Computed values

SnSi7 (space group #156) (-1.6% strain applied along the [1-100] axis) was studied in hybrid DFT (HSE06), where its D(E) averaged from about 0.2 eV below to about 0.2 eV above EF equals 0.032 states/eV per atom. Ca3In2Br8 (space group C2/m) was studied in r2SCAN+rVV10, where its n-type DOS effective mass equals 0.69 m_0, its effective conduction band density of states (300 K) equals 1.5e+19 cm⁻³, its E_CB2 − E_CB1 equals 0.18 eV, its valence-band hole effective mass equals 1.9 m_0, its hole density-of-states effective mass equals 3.9 m_0 and its effective density of states in the valence band at room temperature equals 2e+20 cm⁻³. Within DFT (r2SCAN), Cu2HgGeSe2S2 (space group C2) is found to have a phonon band centre of 164 cm⁻¹, a Debye temperature θD from the average phonon frequency of 314 K, a widest gap in the phonon density of states of 44 cm⁻¹, a zero-point energy correction of 30.4 meV per atom and a constant-volume specific heat (Cv, 298 K) of 0.300 J/g·K. Within r2SCAN+rVV10, Fm-3m Be2C(111) on R-3c PrAlO3(10-11) is found to have a work of separation (WoS) of 1.30 J m⁻², a shortest film–substrate distance of 1.61 angstrom and an interfacial dipole of 1.25 eV. Sr2WO5 (space group #15) was studied in hybrid DFT (HSE06), where its electronic contribution to the dielectric constant equals 3.88, its optical index n equals 1.97, its birefringence magnitude equals 0.054, its reflectivity below the band gap equals 0.107 and its electronic polarisability equals 13.7 Å³ per formula unit. SiGeS2Se2 (space group P-3m1) was studied in vdW-DF2, where its lowest optical-branch frequency at the BZ center (negative for an imaginary mode) equals 18.22 cm⁻¹. CdNi2AsO6 (space group P1) was studied in hybrid DFT (HSE06), where its magnitude of the largest Ni magnetic moment within atomic spheres equals 1.69 Bohr magnetons. Within DFT (r2SCAN), PrOs2Si2 (space group #139) is found to have an average imaginary part of the interband relative permittivity (800–2500 nm) of 21. Experimentally, PtS2 (P-3m1) has a cohesive energy of 4.25 eV per atom (heats of formation) and a formation enthalpy of -0.38 eV/atom (298 K, thermochemical tables). Experimentally, PtS2 (hexagonal, P-3m1) has a density of 7.66 g/cm³ (powder). Within r2SCAN+rVV10, PtS2 (space group #166) is found to have a hull distance of 38 meV per atom, an E_coh of 4.50 eV per atom, a mass density of 6.47 g/cm³ and a formation energy per atom including spin-orbit coupling of -0.409 eV per atom. Y3ScC2Se2 (space group #156) was studied in r2SCAN shifted to the HSE06 gap, where its computed onset energy in excess of the band gap Eg equals 0.65 eV, its optical absorption edge at 10 μm⁻¹ (direct transitions only) equals 1.32 eV, its absorption coefficient at 589 nm from direct transitions equals 19 per μm and its theoretical maximum power conversion efficiency of a 0.5 μm thick solar cell from direct absorption equals 6.9 %. Within Boltzmann equation in r2SCAN, ZnWN2 (space group #186) (temperature: 300) (remark: without scattering by electrons) is found to have a r2SCAN BTE lattice thermal conductivity at room temperature, averaged over x, y and z of 24.10 W/(m·K), a minimum over directions of the r2SCAN lattice thermal conductivity (LTC) at room temperature of 12.13 W/(m·K) and a maximum-to-minimum directional phonon thermal conductivity ratio at room temperature from the r²SCAN functional of 2.5. CdI2 on BiOI was studied in HSE06 with r2SCAN's spin-orbit shift, where its computed energy gap of the bottom layer equals 2.01 eV and its computed energy gap of the top layer equals 3.12 eV. Within r2SCAN+rVV10, Ba3Ce2PaP6 (space group #12) is found to have a mean atoms-in-molecules (AIM) charge on Ba of 1.33 e, a mean atoms-in-molecules (AIM) charge on Ce of 1.74 e, a mean atoms-in-molecules (AIM) charge on Pa of 2.02 e and a mean atoms-in-molecules (AIM) charge on P of -1.58 e. La8Ag2Al (space group #12) was studied in DFT (r2SCAN), where its bare intraband plasma frequency ħω_p equals 2.56 eV, its lowest principal unscreened plasma frequency equals 2.27 eV, its ħω of the lowest plasmon equals 10.78 eV, its localised surface plasmon Q factor (−ε1/ε2) for 633 nm light equals 0.52, its percentage of solar radiation absorbed by an opaque slab equals 33 % and its T_vis of a 10 nm film equals 23 %. Within r2SCAN+rVV10, a BiGeTe3(10-12) slab (space group #162) (terminated by Te over Te, BiGe, Te and Te, from the bulk band edges) is found to have a surface ionization energy of 5.00 eV. The 189Os Mössbauer spectrum of NaMg4Os2H13 (space group P63/mmc) was studied in DFT (r2SCAN), where its δ(Os) relative to the ¹⁸⁹Ir source equals 0.03 mm/s. Within DFT (r2SCAN), Ti2Pd4Zn3 (space group #12) is found to have a number of electrons in occupied 3d states per Ti atom of 2.9, a DOS-weighted average of E − EF over occupied Ti 3d states of -2.45 eV, a number of electrons in occupied 4d states per Pd atom of 9.3, a DOS-weighted average of E − EF over occupied Pd 4d states of -3.97 eV, a number of electrons in occupied 3d states per Zn atom of 10 and a DOS-weighted average of E − EF over occupied Zn 3d states of -7.79 eV. Within DFT (r2SCAN), Sr2ZnO3 (space group #62) (T = 600 K) is found to have a third- to second-order force ratio F3/F2 in percent at classical thermal displacements of 29, a Γ_4ph as a percentage of Γ_total for heat-carrying phonons of 11 and a percentage of lattice thermal conductivity from wave-like tunnelling of 23. Experiment gives unstrained SiO2 (P42/mnm) an optical gap of 8.75 eV (single crystal, 290 K, optical absorption threshold). Within hybrid DFT (HSE06), SiO2 (space group #141) (-0.5% strain applied along the [100] axis) is found to have a computed smallest direct gap of 7.488 eV. Within hybrid DFT (HSE06), V5Mo4 (space group #164) is found to have a computed band gap of 0.00 eV. fluorite-type PtAl2 was studied in SCAN+rVV10, where its D(E) averaged from about 0.4 eV below to about 0.4 eV above EF equals 0.372 states/eV per atom. Within DFT (r2SCAN), Mg8RhZn2 (space group #12) is found to have a L* value of 88, a CIELAB a* (+ red, − green) of -1, a b* (CIELAB color) of -1 and a CIELAB chroma C* of 2. Measurements on LaLuO3 (Pnma) find a linear thermal expansion coefficient of 4.1 10⁻⁶/K (perovskite, 298 to 1273 K, average over range). orthorhombic LaLuO3 was studied in DFT (r2SCAN), where its a-axis CTE at room temperature equals 4.5 ppm/°C, its thermal expansion coefficient along the b axis at room temperature equals 6.2 ppm/°C and its c-axis CTE at room temperature equals 11.6 ppm/°C. CaZn2 (space group #74) was studied in DFT (r2SCAN), where its maximum ρλ over the transport axes equals 17.8 ×10⁻¹⁶ Ω m². Within DFT (r2SCAN), CmSi2 (space group I41/amd) is found to have a size of the spin moment μS per curium atom with spin-orbit interaction included of 6.61 Bohr magnetons. Within HSE06+BSE, TeP2O6F2 (space group #147) ((0001) plane strained biaxially by +0.5%) is found to have a binding energy Eb of the lowest-energy direct exciton of 0.861 eV, an E_opt (first bright exciton) of 4.232 eV and a refractive index at λ = 589 nm from the Bethe–Salpeter equation of 1.916. Within hybrid DFT (HSE06), the (111) surface of Cs2NaYCl6 (space group Fm-3m) (ending in half a plane of Na over CsCl3, from the bulk band edges) is found to have a surface ionization energy of 6.88 eV. Within HSE06+SOC, holes in Y2VO4(PO4) (space group I-4m2) is found to have a maximum PF/τ at room temperature of 11 ×10¹⁰ W/(m K² s), a maximum PF/τ at 600 K of 26 ×10¹⁰ W/(m K² s) and a maximum PF/τ at 900 K of 36 ×10¹⁰ W/(m K² s). Within r2SCAN+U+rVV10, TlCaFeCl5 (space group #15) is found to have an n-type DOS effective mass of 17 m_0, an effective conduction band density of states (300 K) of 1.7e+21 cm⁻³, a splitting between the lowest CB and the next like-spin CB of 0.30 eV, a valence-band hole effective mass of 13 m_0, a hole density-of-states effective mass of 8.6 m_0 and an effective density of states in the valence band at room temperature of 6.3e+20 cm⁻³. Within DFT (r2SCAN), α-Ga4GeO8 is found to have an electronic contribution to the dielectric constant of 3.62, a phonon contribution to the static permittivity of 6.45, an optical index n of 1.90, a birefringence magnitude of 0.073, a reflectivity below the band gap of 0.097 and an electronic polarisability of 15.7 Å³ per formula unit. Within DFT (r2SCAN), TlCu2NbS4 (space group Ama2) is found to have a closest Nb–S contact distance of 2.29 angstrom, a closest Cu–S contact distance of 2.31 angstrom and a closest Tl–S contact distance of 3.21 angstrom. Within DFT (r2SCAN), Ti3Nb3Ir2 (space group #155) is found to have a DOS at the Fermi level (SOC included) of 0.61 per eV per atom and a SOC-corrected cohesive energy of 6.31 eV per atom.